DFT results

LaBi2TaO7 (Imma) / DFT-HSE06 / calculated smallest direct gap: 2.99 eV / calculated band gap including spin-orbit coupling: 2.16 eV / calculated spin-orbit-corrected direct band-gap energy: 2.30 eV
Ca3BiP (C2/m) / DFT-HSE06 / calculated smallest direct gap: 1.51 eV / calculated band gap including spin-orbit coupling: 0.96 eV / calculated spin-orbit-corrected direct band-gap energy: 1.29 eV
HgCd3S4 (Pmn21) / DFT-HSE06 / calculated smallest direct gap: 1.72 eV / ρ: 5.40 g/cm^3 / energy above the lowest-energy combination of other phases: 2 meV per atom
C24H12B2N4S4 (No. 2) / DFT-HSE06 / calculated smallest direct gap: 1.15 eV / calculated band gap including spin-orbit coupling: 1.08 eV
C16H18Cu3N2O18P4 (P-1) / DFT-HSE06 / calculated smallest direct gap: 4.00 eV
Cs2PbPuO6 (No. 12) / DFT-HSE06 / calculated smallest direct gap: 1.69 eV
Ba2SmInTe5 (Cmc21) / DFT-HSE06 (remark: 4f levels left out) / calculated smallest direct gap: 1.35 eV / calculated band gap including spin-orbit coupling: 1.13 eV / calculated spin-orbit-corrected direct band-gap energy: 1.13 eV
Bi2(SeO3)2(SeO4) (No. 15) / GW (G0W0 from r²SCAN) / calculated smallest direct gap: 5.87 eV / quasi-particle pole strength at the valence band top: 0.77 / quasiparticle residue at the bottom of the conduction band: 0.81 / calculated band gap including spin-orbit coupling: 5.31 eV / calculated spin-orbit-corrected direct band-gap energy: 5.37 eV
Ba3ScUS6 (No. 167) / DFT-HSE06 / calculated smallest direct gap: 0.75 eV
CaFeF4 (No. 140) / DFT-HSE06 / calculated smallest direct gap: 4.09 eV
RbPu(CO3)2 (No. 15) / DFT-r2SCAN / calculated smallest direct gap: 0.91 eV / calculated band gap including spin-orbit coupling: 0.79 eV
Ca3In2O6 (I4/mmm) / DFT-HSE06 / calculated smallest direct gap: 3.48 eV / calculated band gap including spin-orbit coupling: 2.37 eV / ρ: 4.65 g/cm^3 / energy above the lowest-energy combination of other phases: 225 meV per atom
K2Ag2TiTe4 (No. 21) / DFT-HSE06 / calculated smallest direct gap: 1.61 eV / calculated band gap including spin-orbit coupling: 1.38 eV / calculated spin-orbit-corrected direct band-gap energy: 1.60 eV
barium tin tetrafluoride (No. 63) / DFT-r2SCAN / calculated smallest direct gap: 3.81 eV / calculated band gap including spin-orbit coupling: 3.59 eV
NiCr2TiO6 (No. 146) / DFT-HSE06 / calculated smallest direct gap: 3.92 eV
KEuPSe4 (No. 11), at the r2SCAN+rVV10 geometry / LC-ωPBE / calculated smallest direct gap: 6.70 eV [experimental value: optical gap 1.88 eV (at an unstated temperature)]
InTa(PO4)2(SO4) (No. 9) / DFT-HSE06 / calculated smallest direct gap: 5.08 eV / calculated band gap including spin-orbit coupling: 5.03 eV / calculated spin-orbit-corrected direct band-gap energy: 5.03 eV
In4GaP5 (I-4) / DFT-HSE06 / calculated smallest direct gap: 1.58 eV / calculated band gap including spin-orbit coupling: 1.55 eV / ρ: 4.63 g/cm^3 / energy above the lowest-energy combination of other phases: 9 meV per atom [experimental value: Ga0.2In0.8P (alloy, F-43m): band gap 1.54 eV (single crystal, 300 K, direct, absorption)]
GdAg2FeO4 (No. 164) / DFT-HSE06 / calculated smallest direct gap: 2.39 eV
C10H14MnN4O8 (No. 2) / DFT-HSE06 / calculated smallest direct gap: 2.66 eV
Rb2TlAlF6 (No. 225) / DFT-r2SCAN / calculated smallest direct gap: 5.95 eV / calculated band gap including spin-orbit coupling: 5.41 eV
Zn3As2Se6 (No. 217) / DFT-HSE06 / calculated smallest direct gap: 2.81 eV
FrTlI2 (No. 166) / r²SCAN+rVV10 / calculated smallest direct gap: 3.40 eV / calculated band gap including spin-orbit coupling: 2.90 eV / calculated spin-orbit-corrected direct band-gap energy: 3.01 eV
Li2BaBr4 (No. 122) / DFT-HSE06 / calculated smallest direct gap: 5.77 eV / calculated band gap including spin-orbit coupling: 5.64 eV / calculated spin-orbit-corrected direct band-gap energy: 5.64 eV